First-principles data

| formula | symmetry | case | functional | remark | result |
|---|---|---|---|---|---|
| KGd(CO3)2 | C2/c | - | an estimate of Ce³⁺'s light (PBEsol ΔSCF and a learned potential's force constants, scaled to measurement) | in a strongly distorted host | estimated energy of Ce³⁺'s 5d-4f emission 3.48 eV |
| Sc6RhAl3 | P21/m | - | r²SCAN | - | volume 20 Å³ per atom |
| B1 MgO | - | Sc-on-Mg substitution next to H in an interstitial position | r²SCAN | - | transition level above valence band (+2/0) 3.15 eV |
| Rh₃Th | Pm3̄m | - | r²SCAN | - | shear modulus 78.5 GPa; Young's modulus 206 GPa; Poisson ratio 0.31; density 13 g/cm³; hydrostatic bulk modulus 184 GPa; universal anisotropy index 0.07 |
| Co₃Ga | Pm3̄m | (001) plane strained biaxially by +1% | OFR2 | - | volume 11 Å³ per atom |
| CuCdAlTe3 | Cm | - | r²SCAN | signs depend on the cell's orientation | second-harmonic coefficient (d11) 76.2 pm/V; second-harmonic coefficient (d33) -52.8 pm/V; second-harmonic coefficient (d13) -40.6 pm/V; second-harmonic coefficient (d12) -36.5 pm/V; second-harmonic coefficient (d32) 28.1 pm/V; second-harmonic coefficient (d31) -3.35 pm/V |
| Zr4TaC5 | I4/m | - | GGA-PBEsol | without LO-TO splitting | top optical phonon 620 cm⁻¹ |
| Na2PuSnS4 | P2/m | - | r²SCAN | - | resistivity times mean free path along worst axis 461 ×10⁻¹⁶ Ω m² |
| Sc6AgAl5 | Cmmm | - | r²SCAN | - | electrons per atom (filled shells, Sc 3d) 1.9; band centre from the Fermi level (filled shells, Sc 3d) -1.77 eV; electrons per atom (filled shells, Ag 4d) 9.7; band centre from the Fermi level (filled shells, Ag 4d) -5.25 eV; electrons per atom (filled shells, Al 3p) 2.5; band centre from the Fermi level (filled shells, Al 3p) -2.52 eV |
| Cu₄Se₅Te | I4/m | - | GGA-PBEsol | - | elastic constant C33 161.4 GPa; elastic constant C44 23.63 GPa; Poisson's ratio (Hill average) 0.329; longitudinal speed of sound in a polycrystal 4.420 km/s; transverse speed of sound in a polycrystal 2.233 km/s; elastic Debye temperature 284.6 K |
| HfZrO4 | P-4m2 | - | r²SCAN | - | mean on site force constant (Hf) 331 N/m; mean on site force constant (Zr) 329 N/m; mean on site force constant (O) 224 N/m |
| Ge₂SeTe | Pm | pair of Ge_Te and Te_Ge antisite defects, charge: 0 | r2SCAN+rVV10 | ends as another defect, in which an exchanged atom lies far from the site that it was given | energy to exchange two nearby atoms 0.94 eV |
| GaRu₄Y₅ | P4/mmm | - | r²SCAN | - | electrons per atom (filled shells, Y 4d) 2.0; band centre from the Fermi level (filled shells, Y 4d) -1.81 eV; electrons per atom (filled shells, Ru 4d) 7.5; band centre from the Fermi level (filled shells, Ru 4d) -1.47 eV; electrons per atom (filled shells, Ga 4s) 1.2; band centre from the Fermi level (filled shells, Ga 4s) -6.23 eV |
| Zr2N | I41/amd | +3% biaxial strain in the (001) plane | HSE | - | computed band gap 0.0 eV |
| Al₂GaN₃ | Cc | H in an interstitial position | r2SCAN with HSE06 band edges | - | transition level above valence band (+1/-1) 2.99 eV; transition level below conduction band (+1/-1) 1.57 eV |
| PdSe₄Sn | C2/m | - | HSE | - | computed layer band gap 1.15 eV |